compound & symmetry & system & method & workfunction [eV] & experimental value \\
\hline
fcc platinum & - & (211) facet & r2SCAN & 5.61 & Pt (Fm-3m): work function 5.64 eV (polycrystal, photoelectric effect) \\
trinickel silicide & Pm$\bar{3}$n, No. 223 & (221) facet, treated as non-magnetic & r2SCAN & 4.76 & - \\
CuAg3Au2 & C2/m & (310) surface & r2SCAN & 4.67 & - \\
CaGaSn & P63/mmc & (10-10) surface, ending in half a plane of Ca over GaSn & r2SCAN & 3.27 & - \\
VRu2Ir & P1 & (01-1) surface, ending in VRu over 2 Ru & r2SCAN & 4.91 & - \\
Pt$_2$NiCu$_3$ & I4$_1$/amd, No. 141 & (001) facet, 16.5 Å thick film & optPBE-vdW & 5.45 & - \\
Sc$_3$ZnAl$_3$Si$_2$ & P$\bar{6}$2m, No. 189 & (10$\bar{1}$0) facet, 17.4 Å thick film & SG4 & 3.29 & - \\
Ta$_2$NbGe$_2$ & P4/mbm, No. 127 & (100) facet, 3.4 Å thick film & vdW-DF2 & 4.73 & - \\
MgRh$_6$Al$_5$ & Immm, No. 71 & (011) facet, outermost layer half a layer of Mg, subsurface Rh & r2SCAN & 3.87 & - \\
HoAlGe & Cmcm, No. 63 & (010) facet & r2SCAN+rVV10 & 4.29 & - \\
rhodium & Fm$\bar{3}$m, No. 225 & (100) facet & r2SCAN & 5.10 & work function 5.11 eV ((100) face) \\
Sc$_4$NbN$_5$ & I4/m, No. 87 & (310) facet & r2SCAN & 2.32 & - \\
TiNbMo & P3m1, No. 156 & (11$\bar{2}$0) facet, 8.9 Å thick film & HSE06 & 4.52 & - \\
Hf$_5$CN$_4$ & I4/mmm, No. 139 & (110) facet, 9.0 Å thick film & r2SCAN+SOC & 2.18 & - \\
Heusler Co$_2$ZrAl & - & (111) facet, outermost layer half a layer of Co, subsurface Zr & r2SCAN & 3.50 & - \\
LaZnGa & P6$_3$/mmc, No. 194 & (0001) facet, outermost layer ZnGa, subsurface La & r2SCAN & 4.37 & - \\
NiTa3S6 & P6322 & (0001) surface, ending in 3 S over 3 Ta & r2SCAN & 5.99 & - \\
Mg$_7$Sn & I4/mmm, No. 139 & (001) facet, outermost layer MgSn, subsurface 2 Mg & r2SCAN & 3.86 & - \\
MnCoGe & Pnma & (001) surface, ending in Mn over Ge & r2SCAN & 4.17 & - \\
Ba$_6$Ru$_3$O$_{14}$ & P3, No. 143 & (10$\bar{1}$0) facet, outermost layer O, subsurface O and Ba & r2SCAN & 3.01 & - \\
CaY$_4$Rh$_5$ & P4/mmm, No. 123 & (101) facet, 10.0 Å thick film & HSE06 & 3.03 & - \\
Ta$_3$Pd & Pm$\bar{3}$n, No. 223 & (211) facet & r2SCAN & 4.07 & - \\
Ti3SiC2 & P63/mmc & (10-10) surface & r2SCAN & 4.01 & Ti3SiC2 (P63/mmc): work function 5.07 eV \\
NiAu$_5$Cu$_6$ & Cmmm, No. 65 & (010) facet, 17.5 Å thick film & r2SCAN+rVV10 & 4.97 & - \\